DFT results

| Compound | Space group | Case | Theory | Result | experiment |
|---|---|---|---|---|---|
| cubic Au4ReEr | F-43m | on the lattice of ErRePt4 | DFT (PBEsol) | theoretical E_gap 0.00 eV | - |
| tetragonal AlNaH4 | - | - | DFT (r2SCAN) | atomic volume 11.3 Å3/atom | volume 11.92 Å³/atom (diffraction) |
| hexagonal ZnRbAs | P6_3/mmc | - | r2SCAN+rVV10 | formation energy from the elements -0.57 eV per atom | - |
| NaCl-type HgS | - | - | DFT (PBE) | calculated density 8.96 g/cm^3; energy above the convex hull of competing phases 186 meV/atom; cohesion energy 1.59 eV per atom; density of states at the Fermi level 0.58 per eV per atom | HgS (cinnabar, P3121): density 8 g/cm³; HgS (phase not stated): cohesive energy 398.3 kJ/mol (298 K) |
| orthorhombic Cu2NaO3 | Cmmm | - | DFT (PBE) | calculated density 4.33 g/cm^3; cohesion energy 3.69 eV per atom | - |
| orthorhombic Pt2Nb | Cmcm | no spin | DFT (PBE) | calculated density 16.45 g/cm^3; cohesion energy 6.71 eV per atom; density of states at the Fermi level 0.73 per eV per atom | - |
| rock-salt InSe | Fm-3m | - | DFT (PBEsol) | 300 K nanowire resistivity for a square cross section 8 nm on a side 45.6 uOhm cm | - |
| orthorhombic LaNaSiO4 | Pnma | - | DFT (r2SCAN) | atomic volume 14.6 Å3/atom | - |